{"compound": "Sm3(BO3)S3", "space_group": "P-1", "method": "hybrid DFT (HSE06)", "remark": "4f levels left out", "computed least direct gap [eV]": 2.37}
{"compound": "HfTaSe", "space_group": "P4/nmm", "system": "2D sheet, 3 layers", "method": "r2SCAN+D3(BJ)", "cleavage energy [J/m2]": 0.71}
{"compound": "Sr₃Ga₃Ge₂SbO₁₄", "space_group": "P321", "system": "CB electrons", "method": "HSE06+SOC", "Seebeck coefficient at 900 K (doping 1e+18 per cm³) [μV/K]": -516, "Seebeck coefficient at 900 K (doping 1e+19 per cm³) [μV/K]": -320, "Seebeck coefficient at 900 K (doping 1e+20 per cm³) [μV/K]": -142}
{"compound": "In₃RhGa₂", "space_group": "Immm", "method": "MACE-MPA-0 (machine-learned potential)", "lowest optical phonon at the zone centre (negative if imaginary) [cm⁻¹]": 28.43}
{"compound": "stibnite Sb₂S₃", "space_group": "Pnma", "system": "+3% biaxial strain in the (001) plane", "method": "PET-OMat-S+D3(BJ) (machine-learned potential)", "remark": "without LO-TO splitting", "highest zone-center phonon [cm-1]": 320}
{"compound": "Rb₂CdSiTe₄", "space_group": "I4̄2m", "method": "r2SCAN+rVV10 shifted to the HSE06 gap", "refractive index at long wavelengths": 2.47, "electronic permittivity": 6.10, "refractive index at 589 nm": 2.71, "birefringence at long wavelengths": 0.246, "birefringence at 589 nm": 0.308, "onset of direct absorption at 1 per μm [eV]": 2.53}
{"compound": "Ag2UV2Se6", "space_group": "C2/m", "method": "DFT (r2SCAN)", "sizes of spin moments (with spin-orbit coupling, U) [μB]": 1.65, "sizes of spin moments (with spin-orbit coupling, V) [μB]": 2.02, "net spin moment (with spin-orbit coupling) [μB per formula unit]": 5.92}
{"compound": "I4/mmm SrGa4(101) on Pnma LaInO3(001)", "method": "r2SCAN+rVV10", "remark": "this method failed a lab check: work of separation", "work of separation [J/m²]": 1.27}
{"compound": "NaPt3B", "space_group": "P6/mmm", "system": "(0001) surface, ending in half a plane of Na over 3 Pt", "method": "DFT (r2SCAN)", "tensile surface stress averaged over directions [N/m]": 1.8}
{"compound": "Sr₂GaUO₆", "space_group": "P2₁/c", "method": "r2SCAN+U", "nearest neighbours (Ga–O) [Å]": 2.00, "nearest neighbours (U–O) [Å]": 2.14, "nearest neighbours (Sr–O) [Å]": 2.55}
{"compound": "ScIr₂O₆", "space_group": "P4₂/mnm", "system": "double counting: following, bands: pbesol, kelvin: 600", "method": "PBEsol+DMFT at 600 K", "magnetic ions' share of the states at the poorer edge of the gap by DMFT, taken as 0 if there is no gap or a wide band sets it [%]": 0.00}
{"compound": "amorphous ZnO-In₂O₃-SnO₂ (molar ratio 70.3:9.9:19.8)", "method": "r2SCAN+rVV10", "remark": "a learned potential made the glass", "Cahill-Pohl minimum thermal conductivity at 300 K [W/(m K)]": 0.94, "Cahill-Pohl minimum thermal conductivity at high temperature [W/(m K)]": 1.1, "longitudinal speed of sound [km/s]": 5.17, "transverse speed of sound [km/s]": 2.51}
{"compound": "CsLu7S11", "space_group": "Cmce", "method": "r2SCAN+rVV10", "cohesive energy [eV per atom]": 5.83}
{"compound": "Rh6SiB2", "space_group": "Immm", "method": "DFT (r2SCAN)", "interband ε2 (3 eV)": 18, "interband ε2 (5 eV)": 7.6}
{"compound": "Ta₃PtN", "space_group": "Cmcm", "method": "DFT (r2SCAN)", "remark": "metallic, and in good metals electrons carry most of the heat", "bulk over shear modulus": 4.47, "longitudinal sound speed [km/s]": 4.61, "transverse sound speed [km/s]": 1.91, "mean sound speed [km/s]": 2.17, "Debye temperature [K]": 263, "minimum lattice thermal conductivity [W/(m K)]": 0.78}
{"compound": "P4̄2₁m BaS₃(100) on a R3̄m Bi₂Se₃(0001) substrate", "method": "r2SCAN+rVV10 with HSE06 band edges", "valence offset (film less substrate) [eV]": -0.0891, "conduction offset (film less substrate) [eV]": 2.14}
{"compound": "Mn₆NiPdN₂", "space_group": "P4/mmm", "method": "DFT (r2SCAN)", "states at the Fermi level per eV per atom of its element (Mn 3d)": 0.45, "states at the Fermi level per eV per atom of its element (Ni 3d)": 0.50, "states at the Fermi level per eV per atom of its element (Pd 4d)": 0.20, "states at the Fermi level per eV per atom of its element (N 2p)": 0.077}
{"compound": "ordered MgTe₀.₅Se₀.₅", "space_group": "Cm", "system": "Cr substitutional on Mg, site 2a at 0.23 0 0.74", "method": "hybrid DFT (HSE06)", "transition level above valence band (+1/0) [eV]": 0.44, "transition level below conduction band (+1/0) [eV]": 2.57, "transition level above valence band (0/-1) [eV]": 2.13, "transition level below conduction band (0/-1) [eV]": 0.88}
{"compound": "Heusler Fe₂CrSi", "method": "GW (G0W0 from r2SCAN)", "quasiparticle weight at valence top": 0.66, "quasiparticle weight at conduction bottom": 0.68}
{"compound": "C₆H₆Br₃N", "space_group": "P2₁/m", "method": "r2SCAN+rVV10", "electron effective mass [m_e]": 3.40}
{"compound": "Mn₂AlB₂", "space_group": "P4/mbm", "method": "DFT (r2SCAN)", "field gradient Vzz (Mn) [×10²¹ V/m²]": -2.81, "field gradient's asymmetry (Mn)": 0.85, "quadrupole coupling size (Mn) [MHz]": 22.4, "highest NQR line (Mn) [MHz]": 6.07, "field gradient Vzz (Al) [×10²¹ V/m²]": 0.07, "field gradient's asymmetry (Al)": 0.00}
{"compound": "L12 Ni₃Pd", "experiment": "Ni0.75Pd0.25 (alloy, Fm-3m): saturation moment per atom = 0.59 μB", "method": "DFT (r2SCAN)", "largest atomic moment [μB]": 0.88, "magnetisation [T]": 0.67, "size of the spin polarisation at Fermi level [%]": 78, "lead of parallel spins over the best other order [meV per magnetic atom]": 89}
{"compound": "ε-Ag₃Sn", "space_group": "Pmmn", "experiment": "Young's modulus = 78.9 GPa (nanoindentation)", "method": "DFT (r2SCAN)", "shear modulus [GPa]": 26, "Young's modulus [GPa]": 72}
{"compound": "HfSi–Si(001) interface, with segregated Sn", "method": "r2SCAN with HSE06 band edges", "remark": "this method failed its lab check", "electron barrier [eV]": 0.33, "hole barrier [eV]": 0.79}